cubic Laves phase ZrFe2: calculated and measured properties

Transverse speed of sound. Calculations give 2.645 km/s with SevenNet-0 (machine-learned potential), 3.521 km/s with EAM (force field), 3.026 km/s with GGA-PBEsol and 3.35 km/s with r²SCAN. In the lab it is 3.142 km/s (polycrystal, 99.1% dense, ultrasonic) and 3.14 km/s (on a polycrystal).

Shear modulus. Calculations give 71.2 GPa with LDA, 71.7 GPa with GGA-PBE, 87.2 GPa with r2SCAN+rVV10, 77.2 GPa with HSEsol, 85 GPa with r²SCAN, 72.3 GPa with revPBE, 80.6 GPa with revTPSS, 68.1 GPa with rVV10, 74 GPa with GGA-PBEsol, 72.8 GPa with vdW-DF-cx, 77.6 GPa with revPBE+D3, 101.8 GPa with EAM (force field), 61.3 GPa with optB88-vdW and 69.5 GPa with HSE. In the lab it is 75.6 GPa (C15 Laves, polycrystal, corrected for porosity, ultrasonic pulse-echo).

Poisson's ratio. Calculations give 0.345 with LDA, 0.238 with r²SCAN, 0.296 with GGA-PBE, 0.307 with PBE+D3, 0.262 with HSE, 0.299 with revPBE+D3, 0.32 with vdW-DF3-opt2, 0.313 with optB86b-vdW, 0.329 with BLYP, 0.292 with revTPSS, 0.314 with GGA-PBEsol, 0.24 with r2SCAN+D4, 0.316 with rev-vdW-DF2 and 0.241 with r2SCAN+D3. Experiment gives 0.26 (polycrystal, derived from the sound-velocity E and G of Okada et al.).

Formation energy. Calculations give -0.161 eV/atom with r2SCAN0, -0.154 eV/atom with PBE0, -0.296 eV/atom with GGA-PBE, -0.14 eV/atom with B3LYP, -0.305 eV/atom with optB88-vdW, -0.2 eV/atom with r²SCAN, -0.292 eV/atom with PET-OMat-S (machine-learned potential), -0.13 eV/atom with LAK, -0.242 eV/atom with LDA, -0.284 eV/atom with vdW-DF2, -0.153 eV/atom with r2SCANh, -0.147 eV/atom with HSE, -0.149 eV/atom with HSE06+D3 and -0.313 eV/atom with GGA-PBEsol. Measurements give -75 kJ/mol, or -0.259 eV per atom (formation enthalpy, at 298 K, from a review of thermodynamic studies) and -75 kJ/mol, or -0.26 eV/atom (formation enthalpy).

Bulk modulus. Calculations give 136 GPa with r2SCAN+D4, 134 GPa with r²SCAN, 175 GPa with GGA-PBEsol, 123 GPa with HSE, 206 GPa with LDA, 170 GPa with vdW-DF-cx, 152 GPa with GGA-PBE, 167 GPa with revPBE+D3, 139 GPa with BLYP, 164 GPa with optB86b-vdW, 133 GPa with HSEsol, 139 GPa with r2SCAN+D3, 139 GPa with BEEF-vdW and 135 GPa with HSE06+D3. Experiment gives 148.2 GPa (C15 Laves, polycrystal, corrected for porosity, ultrasonic pulse-echo).

Debye temperature. Calculations give 420.1 K with GGA-PBEsol, 489.1 K with EAM (force field), 361.7 K with SevenNet-0 (machine-learned potential) and 450 K with r²SCAN. Experiment gives 432 K (polycrystal, from elastic constants, from sound velocities).

Density. Calculations give 7.53 g/cm³ with r²SCAN, 8.12 g/cm³ with GGA-PBEsol and 7.76 g/cm³ with GGA-PBE. Measurements give 7.69 g/cm³, 7614 kg/m³, or 7.614 g/cm³ (C15 Laves, polycrystal, theoretical density from lattice constant, XRD) and 7.7 g/cm³.

Volume. Calculations give 14.71 Å³/atom with MACE-MPA-0 (machine-learned potential), 14.47 Å³/atom with GGA-PBE, 14.16 Å³/atom with MS2, 15.75 Å³/atom with HSE, 14.92 Å³/atom with r²SCAN, 14.64 Å³/atom with rVV10, 13.05 Å³/atom with LDA, 14.14 Å³/atom with rev-vdW-DF2, 15.93 Å³/atom with r2SCAN0, 14.6 Å³/atom with SevenNet-0 (machine-learned potential), 13.92 Å³/atom with revPBE+D3, 13.67 Å³/atom with EAM (force field), 15.67 Å³/atom with PBE0 and 13.81 Å³/atom with GGA-PBEsol. Experiment gives 14.83 Å³/atom (diffraction).

Young's modulus. Calculations give 194 GPa with HSEsol, 176 GPa with HSE, 180 GPa with vdW-DF3-opt2, 142 GPa with BLYP, 180 GPa with rev-vdW-DF2, 208 GPa with revTPSS, 191 GPa with vdW-DF-cx, 193 GPa with PBE+D3, 195 GPa with GGA-PBEsol, 185 GPa with revPBE, 186 GPa with GGA-PBE, 210 GPa with r²SCAN, 192 GPa with LDA and 186 GPa with BEEF-vdW. Experiment gives 186 GPa (polycrystal, sound velocities).